First-principles data

Crystal, Space group, expt., Method, Result
tetragonal Ba2HfS4(001)/cubic GaAs(100), -, -, r²SCAN+rVV10 with HSE06 band edges, Ev(film) - Ev(substrate) -2.05 eV; Ec(film) - Ec(substrate) -1.73 eV
wurtzite InN, P63mc, "linear thermal expansion coefficient 3.8 10⁻⁶/K (in the basal plane, 295 K), linear thermal expansion coefficient 3 10⁻⁶/K (along c)", DFT-r2SCAN, a-axis CTE at 300 K 3.9 ppm/K; linear thermal expansion coefficient αb at 300 K 3.9 ppm/K; linear thermal expansion coefficient along the c axis at 300 K 3.8 ppm/K